First-principles data

Task: estimate the DFT (r2SCAN) result for intermetallic Sc3Ni8Ga (R3m, #160).
Answer: optical reflectivity R at 450 nm 55 %, optical reflectivity R at 550 nm 56 %, optical reflectivity R at 633 nm 63 % and optical reflectivity R at 650 nm 64 %

Task: estimate the DFT (PBEsol) result for Pb2Sn2SSe3 (Pmm2).
Answer: heat of formation -0.49 eV atom⁻¹

Q: What does r2SCAN shifted to the HSE06 gap give for Ba4BiInO8 (Cmmm)?
A: The long-wavelength refractive index is 2.05, the optical dielectric constant is 4.18, the index of refraction at 589 nm is 2.13, the long-wavelength Δn is 0.038, the birefringence Δn at 589 nm is 0.039 and the Abbe number (ν_d) is 15.

Task: estimate the DFT (r2SCAN) result for LaMg2SnSi (lanthanum magnesium tin silicide) (I4mm, #107) (remark: metallic, and in good metals electrons carry most of the heat).
Answer: K/μ 1.90, compressional wave velocity 4.72 km s⁻¹, S-wave velocity V_S 2.63 km s⁻¹, mean sound speed 2.93 km s⁻¹, Debye temperature (Θ_D) 301 K and minimal lattice thermal conductivity (k_min) 0.66 W/mK

Task: estimate the DFT (r2SCAN) result for the δ-elemental chromium (110) surface (outermost layer a half-occupied layer of Cr, subsurface Cr).
Answer: surface energy γ̄ (mean of top and bottom surfaces) 3.88 J m-2 and tensile surface stress averaged over both faces and all in-plane directions 2.1 N/m
Experimentally, Cr (bcc, Im-3m) has a mean surface energy of 2.2 J/m².

Task: estimate the DFT (r2SCAN) result for Pb3ZrTi2O9 (Cm).
Answer: vibrational Helmholtz free energy at 50 K 55 meV atom⁻¹, vibrational Helmholtz free energy at 100 K 51 meV atom⁻¹, vibrational Helmholtz free energy at 200 K 37 meV atom⁻¹, vibrational Helmholtz free energy at 298 K 15 meV atom⁻¹, vibrational Helmholtz free energy at 600 K -93 meV atom⁻¹ and vibrational Helmholtz free energy at 1000 K -292 meV atom⁻¹

Q: What does r2SCAN+U give for Ti2O3 (C2/c)?
A: The V/N is 10.9 Å^3/atom.
Measurements on Ti2O3 (R-3c) find a volume of 10.44 Å³/atom (diffraction).

Q: What does GW (G0W0 from r2SCAN) give for double perovskite Ba2InSbO6?
A: The calculated direct gap E_g^dir is 3.09 eV, the QP renormalization factor Z_VBM is 0.77, the quasiparticle residue at the bottom of the conduction band is 0.84, the calculated electronic band gap E_g with SOC included is 3.09 eV and the calculated minimum direct band gap with spin-orbit coupling is 3.09 eV.

Task: estimate the r2SCAN+rVV10 with HSE06 band edges result for the point defect Er_i in PrErH2Cl4 (P-6m2, #187) (in equilibrium with the host's decomposition products) (remark: further charges may be stable).
Answer: charge-state +3 formation energy (E_F at the VB maximum) -7.73 eV and charge-state +2 formation energy (E_F at the VB maximum) -4.84 eV

Task: estimate the DFT (r2SCAN) result for cubic calcium metatantalate.
Answer: energy separation ΔE to the next valence band 0.00 eV

Task: estimate the DFT (r2SCAN) result for Ra2PuAmO6 (radium plutonium americium oxide) (Fm-3m, #225).
Answer: heat of formation -3.13 eV atom⁻¹

Task: estimate the hybrid DFT (HSE06) result for CdZn2SeTe2 (P2, #3) (+1.2% uniaxial deformation along [010]).
Answer: lowest optical phonon frequency at Γ (imaginary shown as negative) 31.18 cm-1

Task: estimate the HSEsol result for TiCu2Si (P4/mmm).
Answer: lowest optical phonon frequency at Γ (imaginary shown as negative) 122.0 cm-1

Q: What does DFT (r2SCAN) give for PrAlSi2 (praseodymium aluminum silicide) (P-3m1, #164)?
A: The Drude plasma frequency is 3.81 eV, the Fermi-surface rms average of v_F is 6.75 ×10⁵ m/s, the product of electrical resistivity ρ and carrier mean free path λ is 25.3 ×10⁻¹⁶ Ω m², the lowest Drude plasma frequency is 1.84 eV, the largest principal plasma frequency is 4.48 eV and the ρ × λ (best axis) is 18.5 ×10⁻¹⁶ Ω m².

Task: estimate the DFT (r2SCAN) result for LaHfRh2 (Cmcm).
Answer: V/N 20.6 Å^3/atom

Q: What does hybrid DFT (HSE06) give for intermetallic Sc4RuCo (I422, #97) (at 4 GPa)?
A: The density of states within about 0.2 eV of the Fermi energy is 0.654 states/eV per atom, the Voigt–Reuss–Hill shear modulus is 21.44 GPa, the VRH Young's modulus is 60.45 GPa, the elastic stiffness coefficient c11 is 178.3 GPa, the elastic stiffness coefficient c12 is 109.4 GPa and the elastic stiffness coefficient c13 is 54.50 GPa.

Task: estimate the r2SCAN+rVV10 result for Pr3CCl5 (C2/c) (remark: 4f levels left out).
Answer: ΔE_hull 15 meV atom⁻¹ and volumetric mass density 4.32 g cm⁻³

Q: What does DFT (r2SCAN) give for ZnInAlTiN4 (Pc)?
A: The volumetric mass density is 5.22 g cm⁻³, the energy relative to the most stable decomposition products is 21 meV atom⁻¹ and the cohesive energy E_c is 4.86 eV atom⁻¹.

Q: What does DFT (r2SCAN) give for ordered AuGaSe1.5S0.5 (C2, #5)?
A: The ΔE_hull is 71 meV atom⁻¹, the cohesive energy E_c is 3.31 eV atom⁻¹, the volumetric mass density is 6.94 g cm⁻³ and the formation energy with SOC is -0.413 eV atom⁻¹.

Task: estimate the r2SCAN with HSE06 band edges result for the HfO2/largely disordered RuZr interface, with 4.5 O/nm² at the interface (remark: a learned potential made the glass; doubtful).
Answer: hole Schottky barrier 4.061 eV

Task: estimate the DFT (r2SCAN) result for 24R-carborundum (R3m, #160) (T/K = 300).
Answer: lattice thermal conductivity κ_L 380 W/mK, monoisotopic lattice thermal conductivity 420 W/mK, lattice thermal conductivity at a grain size of 100 nm 89 W/mK, phonon thermal diffusivity 180 mm²/s, ρc_v 2.14 MJ/(m³ K) and specific-heat-weighted anharmonic phonon linewidth in percent of frequency 0.13
When SiC (phase not stated) is measured, the thermal conductivity is 4.9 W/(cm K) (approximate).

Q: What does hybrid DFT (HSE06) give for C14H11Cl2N (P21, #4)?
A: The calculated energy band gap is 3.06 eV.

Q: What does DFT (r2SCAN) give for SrMnTeO6 (P312, #149)?
A: The m_e* is 1.05 mₑ.

Q: What does DFT (r2SCAN) give for ordered Hf0.5Zr0.5Al3 (I4/mmm, #139)?
A: The B_0 is 112 GPa.

Task: estimate the DFT (r2SCAN) result for SrRh2Zn2B (strontium rhodium zinc boride) (P4/mmm, #123).
Answer: volume-normalised absorption cross-section of a small spherical particle in water over 400–700 nm 18 μm²/μm³ and volume-normalised absorption cross-section of a small spherical particle in water over 700–1350 nm 6.5 μm²/μm³

Q: What does optB88-vdW give for intermetallic Ca3Zn9InGa2 (Fmm2, #42) (remark: doubtful: it includes the strain energy of another functional's geometry)?
A: The heat of formation is -0.33 eV atom⁻¹.

Q: What does hybrid DFT (HSE06) give for intermetallic Nb2NiAl3 (R-3m, #166)?
A: The B_0 is 171 GPa.

Q: What does DFT (r2SCAN) give for Ti7Ir2C6 (titanium iridium carbide) (R-3m, #166)?
A: The V/N is 11.2 Å^3/atom.

Q: What does DFT (r2SCAN) give for Y2CSb (R-3m, #166)?
A: The DOS at the Fermi level (SOC included) is 0.26 per eV per atom.

Task: estimate the DFT (PBEsol) result for wurtzite beryllium monosulfide (ε_biax = +1.5% in the (11-20) plane, all other strains zero).
Answer: total energy per atom referenced to zero strain 4.290 meV atom⁻¹ and mean in-plane stress σ_∥ (positive = tensile) 3.469 GPa

Q: What does DFT (PBEsol) give for Sc2CrS4 (scandium chromium sulfide) (C2/m, #12)?
A: The lowest optical phonon frequency at Γ (imaginary shown as negative) is 121.0 cm-1.

Task: estimate the PET-OMat-S (machine-learned potential) result for Pb2CdSnS4 (lead cadmium tin sulfide) (R-3m, #166) (with the lattice vectors of Pb2CdSnSe4).
Answer: lowest optical phonon frequency at Γ (imaginary shown as negative) -88.48 cm-1